## Au1 Ba1 S1 Se2 Y1 in Cmcm, no. 63
r²SCAN+rVV10 results
volume: 25.3 Å³ per atom

## HfFeIrGa in F-43m
PET-OMat-S (machine-learned potential) results
volume: 14.8 Å³ per atom

## F1 N1 Sr2 in I41/amd, no. 141
DFT-r2SCAN results
volume: 18.9 Å³ per atom

## La4 O2 S3 Te1 in Cm, no. 8
DFT-PBEsol results
volume: 23.2 Å³ per atom

## Al3 Mo1 V12 in Pmmm, no. 47
DFT-r2SCAN results
volume: 13.7 Å³ per atom

## Mo1 Ni2 Se5 in P312, no. 149
r²SCAN+rVV10 results
volume: 19.2 Å³ per atom

## Zr(C2O4)(OH)2 in C2/c
DFT-r2SCAN results
volume: 10.2 Å³ per atom
measured: volume = 10.13 Å³/atom (293 K, diffraction)

## Hf3 Mg3 Ni1 Pd5 in Cmm2, no. 35, pressurized to 4 GPa
PET-MAD-S 1.6 (machine-learned potential) results
volume: 16.5 Å³ per atom

## Ag1 Hg2 In1 S4 in I-42m, no. 121
DFT-HSE06 results
volume: 25.4 Å³ per atom

## Be1 P2 in P21/c, no. 14
DFT-r2SCAN results
volume: 16.3 Å³ per atom

## Na3Pd2O4 in Cmcm
DFT-r2SCAN results
volume: 14.1 Å³ per atom

## RbSbS2 in P-1
r²SCAN+rVV10 results
volume: 29.3 Å³ per atom
measured: RbSbS2 (P1): volume = 29.52 Å³/atom (diffraction)